formula, space group, system, method, remark, result, experimental value
Ni4In, Imma, -, DFT (PBEsol), -, cell volume per atom 12 Å³/atom, -
Ba3Ga2Sb4, C2/m, -, HSE06 + SOC, -, intrinsic S at 600 K -4 μV/K, -
TiO2, -, "copper hopping between interstitial positions, anatase, +2 charge state, unpaired electrons: 1", RPA+ on r2SCAN's orbitals, this method missed its lab check, migration energy barrier for 3D percolation 0.96 eV, -
Gd2W2O9, P21/c, -, DFT (r2SCAN), -, cell volume per atom 12 Å³/atom, -
Cs2Tl3OsO6, C2/m, -, DFT (r2SCAN), -, Os local moment 0.45 μB, -
SnP2O7, P6_3/m, -, an optimally tuned hybrid (PBE-based), -, tuned short-range Fock exchange fraction α 35.3 %; second central moment of the Wannier function used in the tuning procedure 0.84 Å², -
BaIn2As2, P2/m, -, DFT (r2SCAN), -, formation enthalpy -0.8 eV atom⁻¹, -
CoBiS, Pmn2_1, biaxially strained by +0.75% in the (010) plane, DFT (r2SCAN), without LO-TO splitting, highest optical phonon frequency at Γ 316 cm^-1, -
BaGe6N8, Imm2, -, DFT (r2SCAN), -, phonon contribution to the Helmholtz free energy (T = 50 K) 78 meV/atom; phonon contribution to the Helmholtz free energy (T = 100 K) 77 meV/atom; phonon contribution to the Helmholtz free energy (T = 200 K) 68 meV/atom; phonon contribution to the Helmholtz free energy (T = 298 K) 52 meV/atom; phonon contribution to the Helmholtz free energy (T = 600 K) -29 meV/atom; phonon contribution to the Helmholtz free energy (T = 1000 K) -190 meV/atom, -
Ba2YS3, P-3m1, -, DFT (PBEsol), -, formation enthalpy -2.1 eV atom⁻¹, -
CdInPS (11-20) surface, R3m, -, DFT (r2SCAN), -, surface energy σ 0.6 J m⁻², -
2D heterostructure indium monoselenide/BiITe, -, -, HSE06 with r2SCAN's spin-orbit shift, -, computed bandgap of the top layer 2.39 eV, -
Ce(IO3)4, P4_2/n, -, r2SCAN+rVV10, -, ab-plane hole mass 9.6 m0; c-axis hole effective mass 1.7 m0, -
Fr2NpO2Br4, P2_1/c, -, r2SCAN+U, -, formation enthalpy -2.1 eV atom⁻¹, -
BaTiO3, C2/c, -, DFT (r2SCAN), -, energy above the convex hull 113 meV/atom; energy of cohesion 6.34 eV atom⁻¹; D_calc 4.34 g/cc, "BaTiO3 (P4mm): density = 5.9 g/cm³ (single crystal, given as specific gravity)"
MgSnCu3Ag, R3m, -, hybrid DFT (HSE06), -, lowest optical phonon frequency at Γ (imaginary shown as negative) 29.80 cm^-1, -
TiMo5Sb2, P-4m2, -, DFT (r2SCAN), -, resistivity ρ at 300 K 21 μΩ cm, -
wurtzstannite Cu2MnGeSe4, -, -, DFT (r2SCAN), -, rigidity modulus 24.2 GPa; tensile modulus 64.4 GPa; Poisson ratio (ν) 0.33; D_calc 5.30 g/cc; B 63.6 GPa; universal anisotropy index A^U 0.24, "density = 5.29 g/cm³ (orthorhombic, calculated from lattice parameters)"
LaMoBO6, P2_1, -, "r2SCAN, at 300 K with vibrations", -, equilibrium volume at 300 K (r2SCAN + phonons) 13.00 Å³/atom, "volume = 12.79 Å³/atom (293 K, diffraction)"
hexagonal CdS, -, -, r2SCAN+rVV10, -, "max. principal κL (300 K, BTE, r2SCAN) 11.28 W m⁻¹ K⁻¹", -
Ga2TeS2, I41md, -, r2SCAN+rVV10, -, cell volume per atom 25 Å³/atom, -
GaNbO4, Pnc2, -, DFT (r2SCAN), -, "c-axis hole effective mass 1.0 m0; a-axis hole mass mh,a 5.2 m0; hole effective mass along the b axis 9.5 m0", -
Sb2Se2Te, R-3m, -, PET-OMat-S+D3(BJ) (machine-learned potential), -, lowest optical phonon frequency at Γ (imaginary shown as negative) 62.22 cm^-1, -
B4 ZnO, -, "P_i, at the defect's most favorable μ limit", r2SCAN with HSE06 band edges, further charges may be stable, defect formation energy of the +2 charge state for EF at the valence band edge 0.48 eV; defect formation energy of the +1 charge state for EF at the valence band edge 2.43 eV; defect formation energy of the -1 charge state for EF at the valence band edge 7.58 eV, -
K4AgPu3Se8, R-3m, -, r2SCAN+rVV10, -, spin polarisation of the current 100 %, -
Hf2MnB2, P4/mbm, -, PBEsol+DMFT, -, computed band gap Eg 0.0 eV, -
Pd4PtCu7, P-3m1, -, DFT (r2SCAN), -, "CIE 1976 lightness 85; CIELAB red-green coordinate a* 1; CIELAB b* (+ yellow, − blue) 6; CIELAB chroma 6", -
CoB (210) surface, Pnma, -, "PET-MAD, on structures that it relaxed and DFT didn't", "on (210), next to Co", "dissociation barrier of adsorbed H2 (MLIP, on MLIP-relaxed structures) 0.17 eV; transition-state energy ETS for dissociative adsorption of H2 (ML force field for both relaxation and energies) -0.42 eV", -
ZnBeTe2, Pmn2_1, Te_Zn, r2SCAN+rVV10 with HSE06 band edges, -, transition level ε(+1/+2) measured from the VBM 0.17 eV; transition level ε(+1/+2) measured down from the CBM 2.45 eV; transition level ε(0/+1) measured from the VBM 0.54 eV; transition level ε(0/+1) measured down from the CBM 2.09 eV; transition level ε(−1/0) measured from the VBM 1.44 eV; transition level ε(−1/0) measured down from the CBM 1.18 eV, -
InGeSe, R-3m, n-type carriers, HSE06 + SOC, -, maximum power factor divided by relaxation time at 300 K 1.0 ×10¹⁰ W/(m K² s); maximum power factor divided by relaxation time at 600 K 3.3 ×10¹⁰ W/(m K² s); maximum power factor divided by relaxation time at 900 K 11 ×10¹⁰ W/(m K² s), -
K3NaMg2Sn2, Pm, -, r2SCAN shifted to the HSE06 gap, -, "computed E_onset − Eg 0.35 eV; absorption threshold for vertical transitions at α = 10 μm⁻¹ 1.33 eV; α at 589 nm (direct transitions only) 67 per μm; ideal solar cell efficiency η (thickness L = 0.5 μm, direct absorption) 4.8 %", -
La2Rh2In3 (100) surface, C2/m, d_slab = 14.1 Å, r2SCAN+SOC, -, density of states N(E) averaged over approximately EF ± 0.2 eV 0.726 states/eV per atom, -